trigonal CaAgIrF6 (space group P-31c, #163)
functional: DFT-HSE06
computed band gap: 3.91 eV

orthorhombic Ag2SiS2Te (space group Imm2, #44)
functional: SCAN
computed band gap: 1.04 eV

orthorhombic Tl2SrO4 (space group Pnma, #62)
functional: DFT-HSE06
computed band gap: 1.19 eV

rhombohedral SrCaNBr (space group R-3m, #166), cell parameters taken from SrCaNI
functional: revTPSS
computed band gap: 1.84 eV

orthorhombic LaPtGe2 (space group Cmcm, #63), (001) surface plane, film thickness 4.4 Å
functional: SG4
computed band gap: 0.00 eV

monoclinic ordered CuSnP1.5Sb0.5 (space group C2, #5)
functional: DFT-HSE06
computed band gap: 0.00 eV

trigonal Eu2MgH6 (space group P-3m1, #164)
functional: DFT-HSE06
computed band gap: 1.73 eV

hexagonal Sr2RuNbO6 (space group P-62c, #190)
functional: DFT-r2SCAN
computed band gap: 0.17 eV

rhombohedral Sr6CaSn(BO3)6 (space group R-3, #148)
functional: GW (G0W0@r2SCAN)
computed band gap: 7.07 eV

hexagonal Na2NbH6 (space group P-62m, #189)
functional: DFT-r2SCAN
computed band gap: 0.00 eV

rhombohedral PtNi (space group R-3m, #166), +0.5% (11-20) biaxial strain
functional: optB86b-vdW
computed band gap: 0.00 eV
measured: unstrained Pt0.5Ni0.5 (alloy, disordered fcc, Fm-3m): band gap 0 eV (a metal, no gap)

AgIn4AlSe8 (space group P2)
functional: G0W0 with spin-orbit coupling
computed band gap: 1.43 eV

monoclinic C6H14O (space group C2/m, #12)
functional: r2SCAN+rVV10
computed band gap: 5.62 eV

rhombohedral BiInS3 (space group R3m, #160)
functional: HISS+SOC
computed band gap: 1.47 eV
measured: BiInS3 (Pnma): band gap 1.3 eV (film, 500 nm, optical absorption)

tetragonal AlBAs2 (space group P-4m2, #115), under biaxial strain of -3% in the (100) plane, other dimensions fixed
functional: DFT-HSE06
computed band gap: 0.87 eV

LaNbV2Se5 (space group P1)
functional: r2SCAN+rVV10
computed band gap: 0.16 eV

orthorhombic Sc2TiSe4 (space group Cmmm, #65), cell parameters taken from Sc2HfSe4
functional: DFT (LDA)
computed band gap: 0.00 eV

trigonal RbHoSnBr6 (space group P312, #149)
functional: DFT-HSE06
remark: 4f levels left out
computed band gap: 4.23 eV

rhombohedral Sn2BiSbSe5 (space group R3m, #160)
functional: BEEF-vdW
computed band gap: 0.00 eV

trigonal K2RhO2F (space group P-3m1, #164)
functional: DFT-HSE06
computed band gap: 3.23 eV

orthorhombic yttrium orthoaluminate (space group Pnma, #62)
functional: DFT-HSE06
computed band gap: 7.44 eV

Pu3O8 (space group Cmcm)
functional: DFT-HSE06
computed band gap: 1.41 eV

Na3La2TmTe6 (space group C2/m)
functional: DFT-HSE06
remark: 4f levels left out
computed band gap: 1.99 eV

K3Sr2PtO6 (space group C2/m)
functional: DFT-HSE06
computed band gap: 1.27 eV